DFT results

Calculations on SrTl (space group No. 221) with GGA-PBEsol yield a mean linear expansion coefficient α at 300 K of 20.93 ppm/K, a Grüneisen parameter at 300 K of 1.469, a heat capacity C_p at 300 K of 51.56 J/(mol K) and a 298.15 K entropy of 109.72 J/(mol K). Calculations on zirconium monosilicide (ZrSi) (space group No. 225) with PET-OMAD-S (machine-learned potential) yield a mean linear expansion coefficient α at 300 K of 7.778 ppm/K, a Grüneisen parameter at 300 K of 1.424, a heat capacity C_p at 300 K of 44.52 J/(mol K) and a 298.15 K entropy of 52.08 J/(mol K). Measurements on ZrSi (phase not stated) find a linear thermal expansion coefficient of 8.3 10⁻⁶/K. Calculations on Mg2Ge2P3N (space group No. 5) with PET-OMAD-S (machine-learned potential) yield a mean linear expansion coefficient α at 300 K of 3.625 ppm/K, a Grüneisen parameter at 300 K of 0.458, a heat capacity C_p at 300 K of 168.08 J/(mol K) and a 298.15 K entropy of 190.96 J/(mol K). Calculations on SrMg2Zr3N6 (space group C2/m) with GGA-PBEsol yield a mean linear expansion coefficient α at 300 K of 11.09 ppm/K, a Grüneisen parameter at 300 K of 2.163, a heat capacity C_p at 300 K of 246.1 J/(mol K) and a 298.15 K entropy of 241.6 J/(mol K). With GGA-PBEsol, we obtain for SiC3 (space group No. 157) a mean linear expansion coefficient α at 300 K of 1.890 ppm/K, a Grüneisen parameter at 300 K of 0.727, a heat capacity C_p at 300 K of 44.24 J/(mol K) and a 298.15 K entropy of 23.960 J/(mol K). Calculations on TiNiGe (space group No. 62) with r²SCAN (remark: doubtful: differences from other cells or methods may come from unequal k-meshes, smearings or other settings) yield a mean linear expansion coefficient α at 300 K of 9.249 ppm/K, a Grüneisen parameter at 300 K of 1.724, a heat capacity C_p at 300 K of 69.09 J/(mol K) and a 298.15 K entropy of 80.31 J/(mol K). Calculations on ilmenite magnesium titanate (MgTiO3) with r²SCAN yield a mean linear expansion coefficient α at 300 K of 7.555 ppm/K, a Grüneisen parameter at 300 K of 1.393, a heat capacity C_p at 300 K of 91.45 J/(mol K) and a 298.15 K entropy of 72.05 J/(mol K). As measured, it has a linear thermal expansion coefficient of 9.2 10⁻⁶/K (313 to 673 K, commercial dielectric ceramic grade), a heat capacity of 91.5 J/(mol K) (298 K) and a standard entropy of 74.6 J/(mol K) (geikelite, 298.15 K). Calculations on wurtzite BeO (space group P63mc) with r²SCAN yield a mean linear expansion coefficient α at 300 K of 4.479 ppm/K, a Grüneisen parameter at 300 K of 0.959, a heat capacity C_p at 300 K of 25.78 J/(mol K) and a 298.15 K entropy of 13.768 J/(mol K). In experiments on it, the linear thermal expansion coefficient is 8 10⁻⁶/K (ceramic, sintered substrate), the Grüneisen parameter is 1.27, the heat capacity is 25.76 J/(mol K) (300 K) and the standard entropy is 3.37 cal/(mol K) (hexagonal). With PET-OMAD-S (machine-learned potential), we obtain for Be4SO3 (space group No. 8) a mean linear expansion coefficient α at 300 K of 9.558 ppm/K, a Grüneisen parameter at 300 K of 1.549, a heat capacity C_p at 300 K of 125.28 J/(mol K) and a 298.15 K entropy of 84.56 J/(mol K). With r²SCAN, we obtain for TaNi3 (space group No. 69) a mean linear expansion coefficient α at 300 K of 8.432 ppm/K, a Grüneisen parameter at 300 K of 1.886, a heat capacity C_p at 300 K of 95.28 J/(mol K) and a 298.15 K entropy of 119.16 J/(mol K). Calculations on scheelite-type calcium molybdate (CaMoO4) (space group No. 88) with PET-OMAD-S (machine-learned potential) yield a mean linear expansion coefficient α at 300 K of 14.44 ppm/K, a Grüneisen parameter at 300 K of 1.413, a heat capacity C_p at 300 K of 116.28 J/(mol K) and a 298.15 K entropy of 124.92 J/(mol K). Measurements on CaMoO4 (I41/a) find a linear thermal expansion coefficient of 15.9 10⁻⁶/K (scheelite, polycrystal, 298 to 1123 K, dilatometry), a Grüneisen parameter of 0.884 (293 K, Hill average from single-crystal elastic constants), a heat capacity of 114.3 J/(mol K) (single crystal, 298 K) and a standard entropy of 29.3 cal/(mol K) (298 K). With r²SCAN, we obtain for CaMg4Ge3 (space group No. 123) a mean linear expansion coefficient α at 300 K of 15.80 ppm/K, a Grüneisen parameter at 300 K of 1.483, a heat capacity C_p at 300 K of 190.40 J/(mol K) and a 298.15 K entropy of 257.28 J/(mol K). Calculations on Mg8Sn3Ge (space group No. 221) with PET-OMAD-S (machine-learned potential) yield a mean linear expansion coefficient α at 300 K of 15.80 ppm/K, a Grüneisen parameter at 300 K of 1.233, a heat capacity C_p at 300 K of 287.6 J/(mol K) and a 298.15 K entropy of 413.8 J/(mol K). With PET-OMAD-S (machine-learned potential), we obtain for CaLaPb6 (space group No. 225) a mean linear expansion coefficient α at 300 K of 24.54 ppm/K, a Grüneisen parameter at 300 K of 2.149, a heat capacity C_p at 300 K of 206.88 J/(mol K) and a 298.15 K entropy of 442.64 J/(mol K). Calculations on L12 scandium trialuminide (ScAl3) (space group No. 221) with GGA-PBEsol yield a mean linear expansion coefficient α at 300 K of 12.47 ppm/K, a Grüneisen parameter at 300 K of 1.563, a heat capacity C_p at 300 K of 91.16 J/(mol K) and a 298.15 K entropy of 93.56 J/(mol K). Experimentally, it has a linear thermal expansion coefficient of 16 10⁻⁶/K (polycrystal, 298 to 1173 K, push-rod dilatometry). With DFT-LDA, we obtain for half-Heusler LiAlSi a mean linear expansion coefficient α at 300 K of 11.19 ppm/K, a Grüneisen parameter at 300 K of 1.111, a heat capacity C_p at 300 K of 63.42 J/(mol K) and a 298.15 K entropy of 60.06 J/(mol K). With r²SCAN, we obtain for Zr2SiGeO8 (space group No. 119) a mean linear expansion coefficient α at 300 K of 2.738 ppm/K, a Grüneisen parameter at 300 K of 0.702, a heat capacity C_p at 300 K of 208.6 J/(mol K) and a 298.15 K entropy of 186.8 J/(mol K). Calculations on Si3CO8 (space group No. 5) with r²SCAN yield a mean linear expansion coefficient α at 300 K of 11.12 ppm/K, a Grüneisen parameter at 300 K of 0.624, a heat capacity C_p at 300 K of 167.5 J/(mol K) and a 298.15 K entropy of 150.4 J/(mol K). Calculations on barium aluminum tantalate (Ba2AlTaO6) (space group No. 225) with PET-OMAD-S (machine-learned potential) yield a mean linear expansion coefficient α at 300 K of 8.990 ppm/K, a Grüneisen parameter at 300 K of 1.722, a heat capacity C_p at 300 K of 202.3 J/(mol K) and a 298.15 K entropy of 207.8 J/(mol K). With r²SCAN, we obtain for PdSn2 (space group No. 225) a mean linear expansion coefficient α at 300 K of 13.67 ppm/K, a Grüneisen parameter at 300 K of 2.050, a heat capacity C_p at 300 K of 75.60 J/(mol K) and a 298.15 K entropy of 128.16 J/(mol K). With GGA-PBEsol, we obtain for La3Y (space group Pm-3m) a mean linear expansion coefficient α at 300 K of 7.029 ppm/K, a Grüneisen parameter at 300 K of 0.535, a heat capacity C_p at 300 K of 103.12 J/(mol K) and a 298.15 K entropy of 214.88 J/(mol K). With r²SCAN, we obtain for Zr4Si4SeS3 (space group I4mm) a mean linear expansion coefficient α at 300 K of 8.252 ppm/K, a Grüneisen parameter at 300 K of 1.359, a heat capacity C_p at 300 K of 268.4 J/(mol K) and a 298.15 K entropy of 289.6 J/(mol K). With r²SCAN, we obtain for Sc4Pt4BiSb3 (space group No. 215) a mean linear expansion coefficient α at 300 K of 8.862 ppm/K, a Grüneisen parameter at 300 K of 1.772, a heat capacity C_p at 300 K of 288.0 J/(mol K) and a 298.15 K entropy of 425.8 J/(mol K). Calculations on antifluorite sodium selenide (Na2Se) with PET-OMAD-S (machine-learned potential) yield a mean linear expansion coefficient α at 300 K of 31.00 ppm/K, a Grüneisen parameter at 300 K of 1.439, a heat capacity C_p at 300 K of 74.88 J/(mol K) and a 298.15 K entropy of 113.31 J/(mol K). With PET-OMAD-S (machine-learned potential), we obtain for CdAs2 (space group I4122) a mean linear expansion coefficient α at 300 K of 7.031 ppm/K, a Grüneisen parameter at 300 K of 0.524, a heat capacity C_p at 300 K of 71.79 J/(mol K) and a 298.15 K entropy of 121.56 J/(mol K). With PET-OMAD-S (machine-learned potential), we obtain for CaCdV2O7 (space group No. 5) a mean linear expansion coefficient α at 300 K of 3.300 ppm/K, a Grüneisen parameter at 300 K of 0.358, a heat capacity C_p at 300 K of 209.6 J/(mol K) and a 298.15 K entropy of 244.3 J/(mol K). With GGA-PBEsol, we obtain for PdIn (space group No. 166) a mean linear expansion coefficient α at 300 K of 17.40 ppm/K, a Grüneisen parameter at 300 K of 3.007, a heat capacity C_p at 300 K of 51.46 J/(mol K) and a 298.15 K entropy of 89.40 J/(mol K). Calculations on monoclinic yttrium niobate (YNbO4) with r²SCAN yield a mean linear expansion coefficient α at 300 K of 8.587 ppm/K, a Grüneisen parameter at 300 K of 1.507, a heat capacity C_p at 300 K of 114.66 J/(mol K) and a 298.15 K entropy of 110.88 J/(mol K). With GGA-PBEsol, we obtain for rock-salt scandium arsenide (ScAs) a mean linear expansion coefficient α at 300 K of 10.36 ppm/K, a Grüneisen parameter at 300 K of 1.490, a heat capacity C_p at 300 K of 46.94 J/(mol K) and a 298.15 K entropy of 58.54 J/(mol K). With r²SCAN, we obtain for zinc-blende gallium nitride (GaN) (at 6 GPa) a mean linear expansion coefficient α at 300 K of 2.935 ppm/K, a Grüneisen parameter at 300 K of 0.760, a heat capacity C_p at 300 K of 34.32 J/(mol K) and a 298.15 K entropy of 31.20 J/(mol K). Experiment gives GaN (P63mc) at ambient pressure a linear thermal expansion coefficient of 5.6 10⁻⁶/K, a heat capacity of 36 J/(mol K) and a standard entropy of 36.4 J/(mol K) (at 298 K, by low-temperature heat-capacity calorimetry). Calculations on rock-salt hafnium carbide (HfC) with r²SCAN yield a mean linear expansion coefficient α at 300 K of 5.548 ppm/K, a Grüneisen parameter at 300 K of 1.677, a heat capacity C_p at 300 K of 38.00 J/(mol K) and a 298.15 K entropy of 39.36 J/(mol K). In experiments on it, the linear thermal expansion coefficient is 6.59 10⁻⁶/K (polycrystal, 298 to 885 K, interferometric dilatometry), the heat capacity is 38.2 J/(mol K) and the standard entropy is 9.85 cal/(mol K) (298 K). Calculations on Pd2SO (space group No. 69) with r²SCAN yield a mean linear expansion coefficient α at 300 K of 5.259 ppm/K, a Grüneisen parameter at 300 K of 0.852, a heat capacity C_p at 300 K of 85.00 J/(mol K) and a 298.15 K entropy of 100.68 J/(mol K).